Crystal & Space group & Theory & Result & experimental value \\
\hline
BaMgPdGe$_{2}$ & I-4m2 & r2SCAN meta-GGA & theoretical band-gap energy 0.0 eV & - \\
TiPt & Pnma & r2SCAN meta-GGA & ΔE$_{f}$ -1.0 eV atom⁻¹ & - \\
Sc$_{3}$MnAl$_{3}$Sn$_{2}$ & P-62m & r2SCAN meta-GGA & maximum spin moment within an atomic sphere 3.06 μ_B & - \\
Ru4IrGa5 & P4/mmm & r2SCAN meta-GGA & incompressibility 230 GPa & - \\
Tl$_{6}$I$_{5}$F & C2/m & r2SCAN+rVV10 & energy above the convex hull 52 meV/atom; cohesion energy 2.72 eV atom⁻¹; ρ$_{calc}$ 7.10 g/cm^3; heat of formation with spin-orbit effects included -0.784 eV atom⁻¹ & - \\
Li$_{2}$InSn & Pmmn & r2SCAN meta-GGA & distance between the nearest lithium and tin atoms 2.95 Å; distance between the nearest lithium and indium atoms 2.99 Å & - \\
cubic perovskite LAO & - & HSE06 hybrid DFT & theoretical smallest direct gap 5.02 eV; theoretical band-gap energy (incl. SOC) 4.85 eV & LaAlO3 (R-3c): band gap = 5.6 eV (single crystal, optical measurement); LaAlO3 (perovskite, R-3c): band gap = 5.6 eV \\
CaPd$_{3}$O$_{6}$ & Cmmm & r2SCAN meta-GGA & elastic constant C$_{11}$ 353 GPa; elastic constant C$_{12}$ 157 GPa; elastic constant C$_{13}$ 101 GPa; elastic constant C$_{22}$ 318 GPa; elastic constant C$_{23}$ 125 GPa; elastic constant C$_{33}$ 267 GPa & - \\